Computed values

- double perovskite WNiBa₂O₆: optB86b-vdW theoretical Eg 1.5 eV; vs experiment: band gap 3.2 eV (powder, UV-visible diffuse reflectance)
- RbO₂Cl (space group Cmcm, no. 63): HSE06 hybrid DFT theoretical Eg 4.3 eV
- Nb₃KO₈ (space group Cmcm, no. 63): B3LYP theoretical Eg 4.4 eV; vs experiment: band gap 3.7 eV (powder)
- FeMgF₄ (space group Cmmm, no. 65): HSE06 hybrid DFT theoretical Eg 3.9 eV
- PtRaCl₆ (space group R-3m, no. 166), under biaxial strain of +1.5% in the (0001) plane: DFT-LDA theoretical Eg 1.6 eV
- (110)-oriented Ca₈Sr₄Ba surface (space group C2/m, no. 12), film thickness 10.3 Å: HSE06 hybrid DFT theoretical Eg 0.0 eV
- GaRuFeTa (space group F-43m, no. 216): HSE06 hybrid DFT theoretical Eg 1.1 eV
- Cs3Er2NpS6 (space group C2/m): HSE06 hybrid DFT (remark: 4f levels left out) theoretical Eg 1.8 eV